Task: estimate the HSE06 + SOC result for p-type carriers in LaTeF (P6₃/mmc, No. 194).
Answer: Seebeck coefficient at 300 K (doping 1e+18 per cm³) 394 μV/K, Seebeck coefficient at 300 K (doping 1e+19 per cm³) 206 μV/K, Seebeck coefficient at 300 K (doping 1e+20 per cm³) 74 μV/K and Seebeck coefficient at 300 K (doping 1e+21 per cm³) 38 μV/K

Q: What does r²SCAN give for Ca₃Rh₂As₃ (calcium rhodium arsenide) (Cmcm, No. 63)?
A: The permittivity at 633 nm (ε1) is 0.18 and the permittivity at 633 nm (ε2) is 14.

Task: estimate the r²SCAN result for RbLiTeO4 (I-4).
Answer: electrons per atom (filled shells, Rb 4p) 6.0, band centre from the valence band top (filled shells, Rb 4p) -7.70 eV, electrons per atom (filled shells, Te 5s) 0.6, band centre from the valence band top (filled shells, Te 5s) -7.53 eV, electrons per atom (filled shells, Te 5p) 1.4 and band centre from the valence band top (filled shells, Te 5p) -3.53 eV

Task: estimate the HSEsol result for Rb₂VF₂Cl₄(110) surface (C2/m, No. 12) (22.4 Å thin film).
Answer: largest spin moment on one atom 0.810 μB

Q: What does r²SCAN give for SrSn4(PO4)6 (R-3)?
A: The electron Frohlich coupling is 3.12, the electron polaron binding is 172 meV, the electron polaron mass is 1.1 m_e and the mean longitudinal polar phonon is 53 meV.

Q: What does GGA-PBEsol give for CoCu₂ intermetallic (P6̄2m, No. 189) (lattice fixed to that of CoAl₂)?
A: The net magnetic moment is 0.6 μB/atom.

Task: estimate the r²SCAN result for orthorhombic BiTaO₄.
Answer: volume 14 Å³/atom
When it is measured, the volume is 13.72 Å³/atom (diffraction).

Q: What does r²SCAN give for ZnAl₄ intermetallic (R3̄m, No. 166)?
A: The unscreened plasma energy of free electrons is 10.93 eV, the least unscreened plasma energy over polarisations is 10.76 eV, the lowest plasmon is 15.65 eV, the plasmonic quality −ε1/ε2 at 633 nm is 1.4, the sunlight absorbed by an opaque piece is 11 % and the daylight through a 10 nm film is 8 %.

Task: estimate the HSE result for Bi₂SiO₅ (C2/c, No. 15).
Answer: electronic permittivity 4.37, refractive index 2.09, birefringence 0.092, reflectance below the gap 0.125 and electronic polarisability 14.9 Å³ per formula unit

Q: What does r²SCAN+U give for BiFe(BO₃)₂ (R3̄, No. 148) (calculated at 300 K)?
A: The frequency below which heat is carried (50%) is 59 cm-1 and the frequency below which heat is carried (90%) is 235 cm-1.

Q: What does r²SCAN+rVV10 give for Sc₅Cl₈ (scandium chloride) (C2/m, No. 12)?
A: The net magnetic moment is 0.0 μB/atom.

Q: What does r²SCAN+rVV10 with HSE06 band edges give for tetragonal BaCu₂O₂(100) on a tetragonal manganese(II) fluoride (101) substrate?
A: The valence offset (film less substrate) is 1.21 eV and the conduction offset (film less substrate) is -1.03 eV.

Q: What does r²SCAN give for Co₁₂Pt₁₇ intermetallic (I4̄3m, No. 217)?
A: The log moment slope with log volume is 0.32 and the hydrostatic bulk modulus is 236 GPa.

Task: estimate the r²SCAN result for Sc₂Pd intermetallic (Fd3̄m, No. 227).
Answer: field gradient Vzz (Pd) 0.53 ×10²¹ V/m², field gradient's asymmetry (Pd) 0.00, quadrupole coupling size (Pd) 8.43 MHz and highest NQR line (Pd) 2.53 MHz

Q: What does r²SCAN+rVV10 give for TlAg₂CdCl₈ (thallium silver cadmium chloride) (P2/m, No. 10)?
A: The formation energy is -0.9 eV/atom.

Q: What does r²SCAN+rVV10 with HSE06 band edges give for a Te monovacancy (V_Te) in SnSb₂Te₄ (R3̄m, No. 166) (crystallographic site 6c, frac. coords. [0, 0, 0.13]) (remark: further charges may be stable)?
A: The zero phonon line (electron capture at charge +1) is 0.31 eV, the relaxation energy (electron capture at charge +1) is 0.16 eV, the mean phonon energy (electron capture at charge +1) is 12 meV, the lower bound on the Huang Rhys factor (electron capture at charge +1) is 13.3 and the classical barrier to nonradiative capture (electron capture at charge +1) is 0.03 eV.